stannite Cu2HgSnSe4 in I-42m, no. 121 by r2SCAN meta-GGA → B_0 60 GPa
chromic fluoride (CrF3) in P21/c, no. 14 by r2SCAN+U → B_0 41 GPa; vs measured: CrF3 (R-3c): bulk modulus = 29.2 GPa (high-pressure neutron powder diffraction)
BaTeSe3 in Pnma, no. 62 by r2SCAN+rVV10 → B_0 29 GPa
Ti5NbN6 in C2/m by r2SCAN meta-GGA → B_0 301 GPa
LiCuIn2Se4 in I-4, no. 82 by r2SCAN+rVV10 → B_0 49 GPa
Ga2AsBi in I-42d, no. 122 by HSE06 hybrid DFT → B_0 55 GPa
MoCuZn2 in P4/mmm, no. 123 by r2SCAN meta-GGA → B_0 165 GPa
Chevrel-phase lanthanum molybdenum sulfide by r2SCAN meta-GGA → B_0 89 GPa
Y2Cu7Al in P-4m2, no. 115 by r2SCAN meta-GGA → B_0 107 GPa
La3Sc2 in R-3m by r2SCAN meta-GGA → B_0 31 GPa
Ca2RhGa3 in P63/mmc by r2SCAN meta-GGA → B_0 77 GPa
Ni3SnGe2 in P6/mmm, no. 191 by DFT-LDA → B_0 159 GPa